In the lab, YbB4 (P4/mbm) shows a density of 7.31 g/cm³ (tetragonal). Within r²SCAN, YbB4 [P4/mbm, #127] is found to have an E_hull of 0.0 meV per atom, a cohesive energy (E_coh) of 5.94 eV/atom, a total DOS at the Fermi energy of 0.47 per eV per atom, a bare linear specific-heat coefficient γb of 5.50 mJ/(mol K²), a D_calc of 7.15 g/cc and a heat of formation with spin-orbit effects included of -0.598 eV/atom.
Within r²SCAN, Sc3Zr [P6_3/mmc, #194] is found to have an E_hull of 36 meV per atom, a cohesive energy (E_coh) of 4.41 eV/atom, a total DOS at the Fermi energy of 1.17 per eV per atom, a bare linear specific-heat coefficient γb of 11.04 mJ/(mol K²) and a D_calc of 3.86 g/cc.
Cs6AlSb3 [P2_1/m, #11] was studied in r²SCAN+rVV10, where its CV at 50 K equals 176 J/(mol K), its CV at 100 K equals 219 J/(mol K), its CV at 200 K equals 239 J/(mol K), its CV at 298 K equals 244 J/(mol K), its CV at 600 K equals 248 J/(mol K) and its CV at 1000 K equals 249 J/(mol K).
HgCd2O3 [Imm2, #44] was studied in r²SCAN, where its E_hull equals 136 meV per atom, its cohesive energy (E_coh) equals 2.71 eV/atom, its total DOS at the Fermi energy equals 0.015 per eV per atom, its bare linear specific-heat coefficient γb equals 0.24 mJ/(mol K²), its D_calc equals 7.81 g/cc and its heat of formation with spin-orbit effects included equals -0.849 eV/atom.
La2Pd4AgP3 [P-4m2, #115] was studied in r²SCAN, where its E_hull equals 141 meV per atom, its cohesive energy (E_coh) equals 4.66 eV/atom, its total DOS at the Fermi energy equals 0.42 per eV per atom, its bare linear specific-heat coefficient γb equals 10.0 mJ/(mol K²) and its D_calc equals 8.08 g/cc.
Within r²SCAN, ScFeGa [Imma] is found to have an E_hull of 35 meV per atom, a cohesive energy (E_coh) of 4.26 eV/atom, a total DOS at the Fermi energy of 0.61 per eV per atom, a bare linear specific-heat coefficient γb of 4.35 mJ/(mol K²) and a D_calc of 5.98 g/cc.
MnB4 [Immm, #71] (biaxially strained by +0.5% in the (001) plane) was studied in PBEsol+DMFT, where its electronic specific heat coefficient equals 10.585 mJ/(mol K²).
Within r²SCAN, Ba16Pt3Au5 [Cm, #8] is found to have an E_hull of 0.0 meV per atom, a cohesive energy (E_coh) of 3.41 eV/atom, a total DOS at the Fermi energy of 0.54 per eV per atom, a bare linear specific-heat coefficient γb of 30.5 mJ/(mol K²), a D_calc of 5.44 g/cc and a heat of formation with spin-orbit effects included of -0.611 eV/atom.
Y2Sc4C3Bi3 [C2/c, #15] was studied in r²SCAN, where its E_hull equals 77 meV per atom, its cohesive energy (E_coh) equals 5.26 eV/atom, its total DOS at the Fermi energy equals 0.31 per eV per atom, its bare linear specific-heat coefficient γb equals 8.8 mJ/(mol K²), its D_calc equals 7.02 g/cc and its heat of formation with spin-orbit effects included equals -0.743 eV/atom.
Within r²SCAN, NiPd6Al [Cmmm] is found to have an E_hull of 54 meV per atom, a cohesive energy (E_coh) of 4.40 eV/atom, a total DOS at the Fermi energy of 0.60 per eV per atom, a bare linear specific-heat coefficient γb of 11.28 mJ/(mol K²) and a D_calc of 10.45 g/cc.
RhPTe [Pbca] was studied in r²SCAN, where its CV at 50 K equals 13.2 J/(mol K), its CV at 100 K equals 36.9 J/(mol K), its CV at 200 K equals 59.7 J/(mol K), its CV at 298 K equals 67.2 J/(mol K), its CV at 600 K equals 72.9 J/(mol K) and its CV at 1000 K equals 74.1 J/(mol K).
In experiments on TlSe (I4/mcm), the heat capacity is 50.1 J/(mol K) (α, 298.15 K). Within r²SCAN+rVV10, tetragonal TlSe [I4/mcm] is found to have a CV at 50 K of 30.8 J/(mol K), a CV at 100 K of 42.4 J/(mol K), a CV at 200 K of 47.8 J/(mol K), a CV at 298 K of 48.8 J/(mol K), a CV at 600 K of 49.6 J/(mol K) and a CV at 1000 K of 49.8 J/(mol K).
Y2Ni2Se [R-3m, #166] was studied in r²SCAN, where its E_hull equals 0.0 meV per atom, its cohesive energy (E_coh) equals 5.08 eV/atom, its total DOS at the Fermi energy equals 0.57 per eV per atom, its bare linear specific-heat coefficient γb equals 6.65 mJ/(mol K²) and its D_calc equals 6.13 g/cc.
Within r²SCAN, V2FePt6 [P-62m] is found to have an E_hull of 90 meV per atom, a cohesive energy (E_coh) of 5.78 eV/atom, a total DOS at the Fermi energy of 0.63 per eV per atom, a bare linear specific-heat coefficient γb of 13.41 mJ/(mol K²), a D_calc of 16.83 g/cc and a heat of formation with spin-orbit effects included of -0.414 eV/atom.
Within r²SCAN, Ni4ZnSi [C2/m, #12] is found to have an E_hull of 92 meV per atom, a cohesive energy (E_coh) of 4.41 eV/atom, a total DOS at the Fermi energy of 0.53 per eV per atom, a bare linear specific-heat coefficient γb of 7.44 mJ/(mol K²) and a D_calc of 8.32 g/cc.
Ge3HfO8 [P2/m] was studied in PET-OMAD-S (machine-learned potential), where its frequency of the lowest Γ-point optical mode (negative values denote imaginary frequencies) equals 106.3 cm^-1, its average linear thermal expansion coefficient at room temperature equals 4.995 ppm/°C, its Grüneisen constant γ at room temperature equals 1.119, its Cp(300 K) equals 218.8 J/(mol K) and its third-law entropy at 298.15 K equals 199.2 J/(mol K).
Within r²SCAN, Ca3Au4Bi [R-3m, #166] is found to have an E_hull of 95 meV per atom, a cohesive energy (E_coh) of 3.51 eV/atom, a total DOS at the Fermi energy of 0.39 per eV per atom, a bare linear specific-heat coefficient γb of 7.36 mJ/(mol K²), a D_calc of 9.85 g/cc and a heat of formation with spin-orbit effects included of -0.711 eV/atom.
Ag5Br4Cl2 [C2/m, #12] was studied in r²SCAN+rVV10, where its E_hull equals 52 meV per atom, its cohesive energy (E_coh) equals 2.67 eV/atom, its total DOS at the Fermi energy equals 0.62 per eV per atom, its bare linear specific-heat coefficient γb equals 16.2 mJ/(mol K²) and its D_calc equals 5.60 g/cc.
ZnCo2O4 [P4_122, #91] was studied in r²SCAN, quasi-harmonic to first order, at constant pressure, with the electrons' part, if any, where its heat capacity at constant pressure at room temperature (r2SCAN) equals 133.7 J/(mol K).
CaYRhGe2 [C2/m, #12] was studied in r²SCAN, where its E_hull equals 49 meV per atom, its cohesive energy (E_coh) equals 4.76 eV/atom, its total DOS at the Fermi energy equals 0.41 per eV per atom, its bare linear specific-heat coefficient γb equals 4.80 mJ/(mol K²) and its D_calc equals 5.97 g/cc.
Within r²SCAN, Ca4PdO6 [R-3c] is found to have a CV at 50 K of 24 J/(mol K), a CV at 100 K of 89 J/(mol K), a CV at 200 K of 180 J/(mol K), a CV at 298 K of 222 J/(mol K), a CV at 600 K of 258 J/(mol K) and a CV at 1000 K of 268 J/(mol K).
W2RuIr [Pmma, #51] was studied in r²SCAN, where its E_hull equals 90 meV per atom, its cohesive energy (E_coh) equals 7.45 eV/atom, its total DOS at the Fermi energy equals 0.73 per eV per atom, its bare linear specific-heat coefficient γb equals 6.84 mJ/(mol K²), its D_calc equals 18.53 g/cc and its heat of formation with spin-orbit effects included equals -0.105 eV/atom.
IrPd2Zn3Ga3 [P-62m, #189] was studied in r²SCAN, where its E_hull equals 96 meV per atom, its cohesive energy (E_coh) equals 3.53 eV/atom, its total DOS at the Fermi energy equals 0.27 per eV per atom, its bare linear specific-heat coefficient γb equals 5.85 mJ/(mol K²), its D_calc equals 10.1 g/cc and its heat of formation with spin-orbit effects included equals -0.386 eV/atom.
Within r²SCAN+rVV10, NaHgBi [F-43m] is found to have an E_hull of 75 meV per atom, a cohesive energy (E_coh) of 1.67 eV/atom, a total DOS at the Fermi energy of 0.11 per eV per atom, a bare linear specific-heat coefficient γb of 0.81 mJ/(mol K²), a D_calc of 8.14 g/cc and a heat of formation with spin-orbit effects included of -0.231 eV/atom.
In experiments on Ti2Co (Fd-3m), the Sommerfeld coefficient is 5.85 mJ/(mol K²) (by heat capacity, on a single crystal). Ti2Co [I4/mmm, #139] (+2.4% uniaxial deformation along [110], cell otherwise fixed) was studied in PBEsol+DMFT, where its electronic specific heat coefficient equals 9.651 mJ/(mol K²).
Within r²SCAN, MoNb [Fd-3m] is found to have an average linear thermal expansion coefficient at room temperature of 5.718 ppm/°C, a Grüneisen constant γ at room temperature of 1.652, a Cp(300 K) of 47.74 J/(mol K) and a third-law entropy at 298.15 K of 58.90 J/(mol K).
Nb2Pt3 [Immm] was studied in PBEsol+DMFT, where its electronic specific heat coefficient equals 7.165 mJ/(mol K²).
Ca2Fe2Ni15 [R-3m] was studied in r²SCAN, where its E_hull equals 38 meV per atom, its cohesive energy (E_coh) equals 4.45 eV/atom, its total DOS at the Fermi energy equals 0.86 per eV per atom, its bare linear specific-heat coefficient γb equals 38.6 mJ/(mol K²) and its D_calc equals 7.50 g/cc.
MgLaAuP2 [P3m1, #156] was studied in PET-OMAD-S (machine-learned potential), where its third-law entropy at 298.15 K equals 173.85 J/(mol K).
Mg3PtGa3 [C2/m] was studied in r²SCAN, where its E_hull equals 39 meV per atom, its cohesive energy (E_coh) equals 3.19 eV/atom, its total DOS at the Fermi energy equals 0.26 per eV per atom, its bare linear specific-heat coefficient γb equals 4.27 mJ/(mol K²), its D_calc equals 6.25 g/cc and its heat of formation with spin-orbit effects included equals -0.421 eV/atom.
Within PBEsol+DMFT, scheelite ErCrO4 is found to have an electronic specific heat coefficient of 27.942 mJ/(mol K²).
Y3Mg3AgAu2 [P-62m, #189] was studied in r²SCAN, where its E_hull equals 0.0 meV per atom, its cohesive energy (E_coh) equals 3.62 eV/atom, its total DOS at the Fermi energy equals 0.74 per eV per atom, its bare linear specific-heat coefficient γb equals 15.75 mJ/(mol K²), its D_calc equals 6.79 g/cc and its heat of formation with spin-orbit effects included equals -0.616 eV/atom.